Calculated properties

r2SCAN+rVV10 gives the (100) face of CsPbPSe$_{4}$ [Pnma] (Cs-terminated, with Se beneath) an outward relaxation of surface Cs atoms relative to the slab center of -0.16 Å.
PBEsol gives V$_{2}$FeRu [Pmma] (superlattice with 2/2 periodicity) a mean separation ⟨d⟩ between iron and its 8 closest neighbors of 2.480 Å.
r²SCAN gives amorphous Fe-Ta-Cr alloy (20 at.% Ta and 19 at.% Cr, balance Fe) (remark: a learned potential made the glass; some cells are partly ordered; this method failed its lab check) a lattice thermal conductivity at room temperature of 0.62 W m⁻¹ K⁻¹.
r2SCAN+rVV10 gives Sb$_{2}$TeS$_{2}$ [C2/m] an average electron effective mass of 0.61 m_0.
r²SCAN predicts that CaMgPtSn [Cmc21] has a CIE L* of 73, a colour parameter a* of 3, a b* of -1 and a CIELAB chroma of 3.
GW (G0W0 from r2SCAN) predicts that Mg$_{3}$Ti$_{2}$O$_{7}$ [Cmc2$_{1}$] has a theoretical lowest direct bandgap of 5.13 eV, a quasiparticle residue at the top of the valence band of 0.75 and a renormalisation factor Z at the conduction-band minimum of 0.74.
r2SCAN+rVV10 gives RbAgI$_{3}$ [Cmc2$_{1}$] a ⟨q$_{Bader}$⟩(Rb) of 0.85 e, a ⟨q$_{Bader}$⟩(Ag) of 0.33 e and a ⟨q$_{Bader}$⟩(I) of -0.39 e.
r2SCAN+rVV10 and r2SCAN predicts that CsSnSe$_{3}$ [P$\bar{1}$] has a Frohlich constant for electrons of 1.76, an electron-polaron binding energy E$_{b}$ of 31 meV, a polaronic electron mass of 0.85 m_0, a dimensionless Fröhlich hole–phonon coupling constant of 2.80, a binding energy E$_{pol}$ of a hole polaron of 49 meV and a hole-polaron mass m$_{pol}$ of 3.0 m_0.
PBE0 gives full-Heusler Ru$_{2}$TiSi a theoretical band-gap energy of 1.3 eV. In the lab, it shows a band gap of 0.24 eV (polycrystal).
r2SCAN+U+rVV10 gives RbAgFeBr$_{5}$ [C2/c] an E above hull of 39 meV per atom and a ρ of 4.11 g cm⁻³.
r2SCAN+rVV10 predicts that a film of Al(111) on IrGe$_{4}$(10$\bar{1}$1), fit 2 has an ideal work of separation of 1.63 J m⁻², a shortest film–substrate distance of 2.44 Å and a contact potential difference (CPD) of -0.537 eV.
HSE06 gives TlCeBr$_{6}$ [R$\bar{3}$] a theoretical band-gap energy of 0.6 eV.
r²SCAN gives Y$_{4}$N$_{3}$ [I4/mmm] an ε$_{2}$^inter(0.5 eV) of 16, an ε$_{2}$^inter(0.75 eV) of 21, an ε$_{2}$^inter(1 eV) of 15, an ε$_{2}$^inter(1.25 eV) of 9.5, an ε$_{2}$^inter(1.5 eV) of 4.7 and an ε$_{2}$^inter(2 eV) of 4.9.
r²SCAN gives LaCu$_{2}$Ga$_{2}$ [P4/nmm] a spectral width of the hyperbolic regime of 0.00 eV and an average interband ε₂ between 800 and 2500 nm of 34.
r²SCAN gives the (11$\bar{2}$6) face of CuGeAsTe [R3m] a surface energy σ of 0.4 J m⁻².
HSE06 predicts that N on O's site next to Nb on Zr's site in monoclinic ZrO2 [P21/c] (remark: N_O–Nb_Zr(+6) may not be converged; shallow levels aren't counted) has a maximum stable defect charge q of 6 e.